DFT results

At the r2SCAN with spin–orbit coupling level, CrNi9Sn2 (P4/mmm) shows a spin magnetisation of 0.15 T.
According to r2SCAN with spin–orbit coupling, Fe2Rh5Pd (I4/mmm, no. 139) has a spin magnetisation of 0.93 T.
At the r2SCAN with spin–orbit coupling level, C15 ZrFe2 (Fd-3m, no. 227) shows a spin magnetisation of 0.93 T. When it is measured, the net moment is 1.05 μB/atom (at 4.2 K).
At the r2SCAN with spin–orbit coupling level, Fe14ZnGe (Cmmm, no. 65) shows a spin magnetisation of 2.23 T.
At the r2SCAN with spin–orbit coupling level, YMoFe (R-3m, no. 166) shows a spin magnetisation of 0.25 T.
According to r2SCAN with spin–orbit coupling, Mg2CrN3 (Cmc21, no. 36) has a spin magnetisation of 0.17 T.
At the r2SCAN with spin–orbit coupling level, Mg2Co5B4 (Fmmm) shows a spin magnetisation of 0.09 T.
At the r2SCAN with spin–orbit coupling level, V4CoIr5 (P4/mmm) shows a spin magnetisation of 0.23 T.
According to r2SCAN with spin–orbit coupling, CoNi2PdN (P4/mmm, no. 123) has a spin magnetisation of 0.70 T.
At the r2SCAN with spin–orbit coupling level, CrNi15Ge4 (P4/mmm, no. 123) shows a spin magnetisation of 0.09 T.
At the r2SCAN with spin–orbit coupling level, Na3Cr2TiTe6 (C2/m, no. 12) shows a spin magnetisation of 0.26 T.
According to r2SCAN with spin–orbit coupling, InCrAsO6 (P42nm, no. 102) has a spin magnetisation of 0.25 T.
According to r2SCAN with spin–orbit coupling, Ti2MnGa (P4/mmm, no. 123) has a spin magnetisation of 0.30 T.
According to r2SCAN with spin–orbit coupling, Ca2CrHfO6 (P21/c) has a spin magnetisation of 0.20 T.
At the r2SCAN with spin–orbit coupling level, Mn2CoZnN (P4/mmm, no. 123) shows a spin magnetisation of 1.60 T.
According to r2SCAN with spin–orbit coupling, NiRh2Pt9 (P4/mmm, no. 123) has a spin magnetisation of 0.44 T.